Calculated properties

Ba3BiN (P6_3/mmc) by r²SCAN => calculated band gap 1.02 eV
NaZnSb (P4/nmm) by GGA-PBEsol => lattice constant a 4.397 Å, lattice constant c 7.398 Å, density 4.879 g/cm³, mean distance to the nearest neighbour 2.903 Å; vs measured: a = 4.42, c = 7.478 Å (tetragonal PbClF (Cu2Sb) type, single crystal, 173 K, single-crystal X-ray diffraction)
Ti2Nb2CuGe (F222) by r²SCAN => density 7.17 g/cm³, energy above competing phases 64 meV/atom, cohesive energy 5.30 eV/atom, states at Fermi level 1.07 per eV per atom
BiI3Se2Sn2 (P2_1/c) by r²SCAN+rVV10 => density 6.03 g/cm³, energy above competing phases 19 meV/atom, cohesive energy 2.89 eV/atom
Na2VO3 (Pnma) by r²SCAN+U => volume 12.1 Å³/atom
antiperovskite Sr3SnO (Pm-3m) by GGA-PBEsol => shear modulus (Hill average) 39.19 GPa, Young's modulus (Hill average) 92.75 GPa, elastic constant C11 97.70 GPa, elastic constant C12 24.36 GPa, elastic constant C44 40.97 GPa, highest zone-centre vibration of the computed cell 326.2 cm⁻¹
SeTe2Zr (P2_1/m) by vdW-DF3-opt2 => energy of formation -0.83 eV/atom
spinel MgSc2Se4 (Fd-3m) by r²SCAN+rVV10 => density 4.14 g/cm³, energy above competing phases 1 meV/atom, cohesive energy 4.84 eV/atom